Calculated properties

Task: estimate the r2SCAN result for orthorhombic Cu2NbTi in Pmmm, #47 (on the lattice of TiMoCu2).
Answer: calculated band gap 0.00 eV

Task: estimate the HSE06 result for tetragonal spinel LiNbO4Zn.
Answer: calculated band gap 4.59 eV

Task: estimate the r2SCAN result for orthorhombic Ba3Ge4Na in Pmm2, #25.
Answer: calculated band gap 0.00 eV

Task: estimate the r2SCAN+rVV10 result for Rb3AuPb2Sn2 in Pmmn.
Answer: calculated band gap 0.68 eV

Task: estimate the PBE0@PBE result for marcasite-type OsP2 in Pnnm.
Answer: calculated band gap 2.04 eV
In experiments on it, the band gap is 1.13 eV (powder, 298 K, diffuse reflectance).

Task: estimate the PBEsol0 result for cubic GeHfNi in F-43m, #216.
Answer: calculated band gap 1.41 eV

Q: What does r2SCAN give for trigonal CsF3OTi in P31m, #157?
A: The calculated band gap is 4.30 eV.

Task: estimate the DD-r2SCANH with spin-orbit coupling result for CsPbTeF7 in Pmn21.
Answer: calculated band gap 7.23 eV

Q: What does HSE06 give for tetragonal BrFSn in P4/nmm, #129?
A: The calculated band gap is 2.66 eV.

Q: What does HSE06 give for lonsdaleite Ge (at 6 GPa)?
A: The calculated band gap is 0.52 eV.

Task: estimate the r2SCAN result for orthorhombic B2MoNb in Amm2, #38.
Answer: calculated band gap 0.00 eV

Task: estimate the HSE06 result for tetragonal Br2Fr2I4Th in I4/mmm, #139.
Answer: calculated band gap 3.89 eV

Task: estimate the HSE06 result for monoclinic CaGaLiN2 in P21/c, #14.
Answer: calculated band gap 3.50 eV

Q: What does GW (G₀W₀@HSE06) give for trigonal Li6O5 in P31m, #157?
A: The calculated band gap is 6.88 eV.

Q: What does HSE06 give for tetragonal O3PbTi (+0.8% biaxial strain in the (001) plane)?
A: The calculated band gap is 2.88 eV.

Task: estimate the G0W0 with spin-orbit coupling result for trigonal BIO3Pb2 in P321, #150.
Answer: calculated band gap 4.25 eV